Compound; Space group; Case; Method; Remark; Result; measured
monoclinic palladium diselenide; #14; substitutional Cl impurity at the Se site (Cl_Se); r2SCAN+rVV10 with HSE06 band edges; further charges may be stable; emission FWHM at 300 K for hole capture in charge state -1 0.20 eV; -
orthorhombic Ca3Cu2O5(011) slab; #71; outermost layer a half-occupied layer of O, subsurface Cu, O and Ca, from the bulk band edges; r2SCAN; -; valence band maximum below the vacuum level 5.01 eV; -
tetragonal Ba2RhCuN; #123; -; r2SCAN+rVV10; -; "unscreened Drude plasma frequency ħω_p 4.10 eV; lowest principal unscreened plasma frequency 3.05 eV; lowest bulk plasmon energy 7.47 eV; onset of interband transitions 0.49 eV; solar absorptance of an opaque sample 52 %; daylight transmittance of a 10 nm film 36 %"; -
orthorhombic WMnO4; #63; -; r2SCAN; not the ground state; volume per atom 14.1 A^3/atom; WMnO4 (P2/c): volume 11.58 Å³/atom (diffraction)
tetragonal Sr2AgBi; #123; -; r2SCAN+rVV10; -; "zz component of the Bi electric-field-gradient tensor in its principal axis system -16.1 ×10²¹ V/m²; asymmetry parameter of the electric field gradient at Bi 0.00; magnitude of e²qQ/h at the Bi site 165 MHz; highest NQR transition frequency for Bi 27.4 MHz"; -
triclinic NaMgMn2O4; #2; -; r2SCAN+U; -; "zz component of the Na electric-field-gradient tensor in its principal axis system -0.71 ×10²¹ V/m²; asymmetry parameter of the electric field gradient at Na 0.63; magnitude of e²qQ/h at the Na site 1.78 MHz; highest NQR transition frequency for Na 0.949 MHz; zz component of the Mg electric-field-gradient tensor in its principal axis system 1.33 ×10²¹ V/m²; asymmetry parameter of the electric field gradient at Mg 0.83"; -
tetragonal Ga2GeS(101) slab; #122; outermost layer a half-occupied layer of Ga, subsurface Ge, Ga and Ge, from the bulk band edges; HSE06; -; valence band maximum below the vacuum level 5.11 eV; -
rhombohedral Sr6Ca7; #166; -; r2SCAN; -; bulk modulus (K) 14.8 GPa; -
monoclinic NaSn2VCl8; #10; -; r2SCAN+U+rVV10; -; calculated band gap 1.08 eV; -
monoclinic BaP3; #12; -; r2SCAN+rVV10; -; formation enthalpy -0.85 eV/atom; -
amorphous La40O60; -; substitutional Nb impurity at the La site (Nb_La); HSE06; "this method missed its lab check; a learned potential made the glass"; "standard deviation over sites of the vertical charge transition level above the VBM, charge +1 to +2 0.34 eV; standard deviation over sites of the vertical charge transition level above the VBM, charge 0 to +1 0.27 eV; standard deviation over sites of the vertical charge transition level above the VBM, charge -1 to 0 0.21 eV"; -
Y2Si3O3N4; P21; -; an estimate of Ce³⁺'s light (r2SCAN+U ΔSCF and a learned potential's force constants, scaled to measurement); -; estimated Ce³⁺ 5d→4f emission energy 2.79 eV; -
orthorhombic CaNiIn4(110) slab; #63; 8.5 Å film; LDA; -; electron work function 3.85 eV; -
La8IrZn2; C2/m; -; r2SCAN; -; "orbital-resolved DOS at E_F for La 5d (eV⁻¹ per La atom) 0.87; orbital-resolved DOS at E_F for La 4f (eV⁻¹ per La atom) 0.099; orbital-resolved DOS at E_F for Ir 5d (eV⁻¹ per Ir atom) 0.26; orbital-resolved DOS at E_F for Zn 3d (eV⁻¹ per Zn atom) 0.017"; -
orthorhombic In3Al2P3As2; #44; -; r2SCAN; -; lowest zone-center optical phonon frequency (negative if imaginary) 48.96 cm-1; -
Sr4Ir0.5Pd0.5O6; #167; random mixed crystal; HSE06; -; calculated band gap 1.52 eV; -
Al7BN8; Cm; C on N's site, site 2a at 0.42 0 0.67; r2SCAN with HSE06 band edges; further charges may be stable; "(3+/2+) defect level above the top of the valence band 0.70 eV; (3+/2+) defect level below the bottom of the conduction band 4.39 eV; (2+/0) defect level above the top of the valence band 1.26 eV; (2+/0) defect level below the bottom of the conduction band 3.83 eV; acceptor ionization energy (0/−) 2.05 eV; (0/−) defect level below the bottom of the conduction band 3.03 eV"; -
tetragonal RbLi2CuSe2; #139; -; r2SCAN+rVV10; -; "formation energy relative to the convex hull 62 meV per atom; cohesion energy 3.32 eV/atom; ρ 3.67 g/cm^3"; -
tetragonal ScZr2As2; #127; -; r2SCAN; -; ρλ product along the least favorable axis 65.2 ×10⁻¹⁶ Ω m²; -
tetragonal SrPt2As2; #129; -; r2SCAN; -; volume per atom 20.0 A^3/atom; -
monoclinic Ti3Ni7P4; #12; -; HSE06; -; calculated band gap 0.00 eV; -
monoclinic OsSbTe; #14; at 300 K; r2SCAN; -; "cubic anharmonic force as a percentage of the harmonic force at classical thermal displacements 11; percentage contribution of four-phonon processes to the scattering of heat-carrying phonons 4; coherences' conductivity κ_C as a percentage of total lattice thermal conductivity 0.00"; -
m-lithium zirconate; -; mobile holes (h⁺); HSE06 + SOC; -; "thermoelectric power at 300 K and a carrier density of 1e+18 cm⁻³ 653 μV/K; thermoelectric power at 300 K and a carrier density of 1e+19 cm⁻³ 456 μV/K; thermoelectric power at 300 K and a carrier density of 1e+20 cm⁻³ 268 μV/K; thermoelectric power at 300 K and a carrier density of 1e+21 cm⁻³ 136 μV/K"; -
monoclinic BaMgAl; #12; -; r2SCAN; -; "magnetic moment on the barium atom 0.06 Bohr magnetons; magnetic moment on the aluminum atom 0.07 Bohr magnetons"; -
Fe7Ga; I4/mmm; -; r2SCAN; -; net spin moment 2.22 μB per atom; -
β'-Mo9O26; -; -; r2SCAN+U; -; volume per atom 14.3 A^3/atom; volume 13.86 Å³/atom (diffraction)
Pa2W3Si4; P21/c; -; r2SCAN; -; "ρ 12.30 g/cm^3; signed distance to the hull of all other phases (positive above) -48 meV per atom; cohesion energy 6.54 eV/atom; DOS(E_F) 0.76 per eV per atom"; -
rhombohedral Bi2Se2Te; #160; +3% biaxial strain in the (0001) plane, other dimensions held; evGW0@r2SCAN; -; calculated band gap 0.78 eV; unstrained Bi2Se2Te (alloy, R-3m): band gap 0.25 eV (ARPES at 10-80 K)
orthorhombic Rb2TlAsO4; #44; -; PBEsol; doubtful; hole conductivity effective mass (directional harmonic mean) 1.080 m₀; -
orthorhombic Sr3CaO4; #65; substitutional Tb impurity at the Ca site (Tb_Ca), in the growth that favours it most; r2SCAN with HSE06 band edges; -; formation energy ΔE_f with the Fermi level at the center of the bandgap -1.73 eV; -
monoclinic magnesium dichromate; #4; -; r2SCAN; -; energy spacing of the two uppermost valence bands 0.02 eV; -
rhombohedral cadmium sulfide; #160; -; HSE06; -; lowest zone-center optical phonon frequency (negative if imaginary) 31.45 cm-1; -